compound, space group, case, functional, remark, result, experiment
BaGeP2, No. 15, -, r2SCAN+rVV10, -, average atomic basin volume of barium from Bader analysis 27.2 Å^3; average atomic basin volume of germanium from Bader analysis 16.2 Å^3; average atomic basin volume of phosphorus from Bader analysis 29.7 Å^3, -
Au6InGe2, No. 12, -, DFT-r2SCAN, -, Au 5d partial density of states at the Fermi level per eV per Au atom 0.082; In 5s partial density of states at the Fermi level per eV per In atom 0.087; In 5p partial density of states at the Fermi level per eV per In atom 0.47; Ge 4s partial density of states at the Fermi level per eV per Ge atom 0.075; Ge 4p partial density of states at the Fermi level per eV per Ge atom 0.39, -
Ca4Ti3O10, No. 61, T = 300 K, DFT-r2SCAN, -, lattice thermal conductivity along the a axis 2.6 W/mK; κ_ph ∥ b 2.8 W/mK; κ_lat (c axis) 2.3 W/mK, -
Sr5P3F, P63/mcm, electrons, r2SCAN+SOC, "The undoped crystal's own electrons and holes change the coefficient by 10 μV/K or more up to 10¹⁸ per cm³ at 900 K, and the second set's often at heavier doping and lower temperature too. Those values hang on the gap, and on giving electrons and holes the same relaxation time. r2SCAN usually makes a gap too narrow. HSE06 gives these bands a gap of 1.51 eV", S at carrier concentration 1e+18 cm⁻³ and T = 600 K -667 uV/K; S at carrier concentration 1e+19 cm⁻³ and T = 600 K -469 uV/K; S at carrier concentration 1e+20 cm⁻³ and T = 600 K -272 uV/K; S at carrier concentration 1e+21 cm⁻³ and T = 600 K -93 uV/K, -
Ga2Ti5N3, No. 166, -, DFT-r2SCAN, "metallic, and in good metals electrons carry most of the heat", electron thermal conductivity k_e at 300 K (WF law) 13 W/mK; B/G 1.51; longitudinal sound velocity 7.80 km/s; v_t 4.63 km/s; Debye velocity 5.12 km/s; Debye temperature (Θ_D) 662 K; minimal lattice thermal conductivity (k_min) 1.8 W/mK, -
minrecordite CaZn(CO3)2, -, "calcium-site vacancy, at the allowed chemical potentials that minimize its formation energy", r2SCAN with HSE06 band edges, -, E_form (E_F at midgap) 0.47 eV, -
CoNiAs, No. 216, -, DFT-PBEsol, -, average volume per atom 13 Å^3/atom, -
AlSiCN, P3m1, -, DFT-r2SCAN, -, average volume per atom 10 Å^3/atom, -
Zr2Nb2C3, C2/m, -, DFT-r2SCAN, "metallic, and in good metals electrons carry most of the heat", B/G 1.47; longitudinal sound velocity 7.52 km/s; v_t 4.49 km/s; Debye velocity 4.97 km/s; Debye temperature (Θ_D) 617 K; minimal lattice thermal conductivity (k_min) 1.6 W/mK, -
MgBe3Ge4P8, No. 5, -, DFT-HSE06, -, crystallographic density D_x 3.313 g cm⁻³; ⟨d_NN⟩ 2.228 angstrom; cell length a 7.472 angstrom; lattice parameter b 10.57 angstrom; c 7.484 angstrom; conventional unit cell angle β 90.07 deg, -
Li4Ca(BO3)2, No. 58, beryllium substitutional on boron, r2SCAN with HSE06 band edges, -, emission FWHM at 300 K for electron capture in charge state 0 0.73 eV, -
LaScF6, No. 225, -, DFT-r2SCAN, -, mean La on-site force constant 228 N/m; mean Sc on-site force constant 319 N/m; mean F on-site force constant 91 N/m, -
MnCrVSe4, Cm, at 300 K, DFT-r2SCAN, "metallic, and in good metals electrons carry most of the heat; the lattice part leaves out scattering by electrons, so may be too high", phonon thermal conductivity in the a direction inside one 100 nm grain 2.2 W/mK; lattice thermal conductivity κ_L of an individual 100 nm crystallite along the b axis 3.1 W/mK; lattice thermal conductivity κ_L of an individual 100 nm crystallite along the c axis 1.9 W/mK, -
ZnScS2, No. 166, -, BEEF-vdW, -, average volume per atom 19 Å^3/atom, -
ZnSnP14, Pnma, +1.5% uniaxial strain along [010], DFT-PBEsol, -, average volume per atom 19 Å^3/atom, -
BiSb7Te12, No. 12, "nitrogen substitutional on tellurium, 8j site at (0.03, 0.38, 0.35), most favorable growth conditions for the defect", r2SCAN+rVV10 with HSE06 band edges, -, E_form (E_F at midgap) 2.58 eV, -
MgGaCrO4, No. 91, -, r2SCAN+U shifted to the HSE06 gap, -, long-wavelength refractive index 1.90; ε_∞ 3.60; refractive index at 589 nm 1.93; double refraction at long wavelengths 0.003; optical birefringence at 589 nm 0.004; Abbe number V_d 41, -
FePdP, No. 129, -, DFT-r2SCAN, doubtful: two programs disagree under PBEsol, spin polarization near the Fermi level -73.43 %, -
ordered In0.5Al0.5Se, No. 140, -, r2SCAN+SOC, "The undoped crystal's own electrons and holes change the coefficient by 10 μV/K or more up to 10²¹ per cm³ at 300 K, up to 10²¹ at 600 K and up to 10²¹ at 900 K, and the second set's often at heavier doping and lower temperature too. Those values, of which some even have their sign reversed, hang on the overlap, and on giving electrons and holes the same relaxation time. r2SCAN can close a real gap. HSE06 gives these bands no gap", undoped Seebeck coefficient at 300 K -1 uV/K; undoped Seebeck coefficient at 600 K 0 uV/K; undoped Seebeck coefficient at 900 K 1 uV/K, -
LiBC2O4F2, No. 63, -, DFT-r2SCAN, -, E(VB) − E(VB−1) 0.00 eV, -
MgAg2C2O6, No. 147, -, DFT (LDA), doubtful: it includes the strain energy of another functional's geometry, E_f -1.5 eV/atom, -
Zr6NiIr5, No. 71, -, DFT-r2SCAN, -, "CIE 1976 lightness 73; CIELAB a* 4; b* coordinate in CIELAB colour space 3; CIE 1976 a,b chroma 5", -
Ag2In2TeS3, No. 5, -, "strained cells' levels (r2SCAN, without spin-orbit coupling)", -, conduction-band deformation potential 4.4 eV, -
BiMg2ZrO6, No. 146, -, DFT-r2SCAN, -, bismuth site moment 0.11 μ_B, -
Nb4RuIrCo6, No. 10, -, SevenNet-l3i5 (machine-learned potential), -, excess enthalpy over a mechanical mixture of R-3m Nb2IrCo3 and R-3m Nb2RuCo3 -0.648 meV per atom, -
MgNbCoIr, No. 216, iridium-193 Mössbauer spectra, DFT-r2SCAN, -, isomer shift at Ir nuclei with respect to a metallic Ir absorber 1.66 mm/s, -
B2 ScPt, No. 221, -, AM05, -, average volume per atom 17 Å^3/atom, volume = 17.48 Å³/atom (diffraction)
Sr5Ge2N6(110), No. 15, "terminated by N over Sr, GeN, Sr, N and Sr", DFT-r2SCAN, -, out-of-plane displacement of outer nitrogen atoms (positive away from the slab centre) -0.29 angstrom, -
Rh(111)/B4C(010) interface, -, -, r2SCAN+rVV10, -, shortest film–substrate distance 1.99 angstrom, -
RbK2TlCl4, No. 10, -, r2SCAN+rVV10, -, electron effective mass along b 0.54 mₑ; electron m* at 6° relative to the a–b plane normal 0.73 mₑ; effective mass m_n* for electrons 6° away from the a axis 1.1 mₑ, -
Nb2RuPdSn2, I-42d, -, DFT-HSE06, -, computed smallest valence-to-conduction band separation at the same k-point 1.23 eV; computed SOC-corrected band gap 0.97 eV; computed smallest direct gap including spin–orbit coupling (SOC) 1.21 eV, -
La2NiAu3Sn4, P-4m2, -, DFT-r2SCAN, -, lanthanum electric field gradient (V_zz) 4.50 ×10²¹ V/m²; La quadrupolar asymmetry parameter η_Q 0.24; magnitude of the La quadrupole coupling constant 22.4 MHz; La NQR frequency ν_NQR (highest line) 4.78 MHz; nickel electric field gradient (V_zz) -0.88 ×10²¹ V/m²; Ni quadrupolar asymmetry parameter η_Q 0.00, -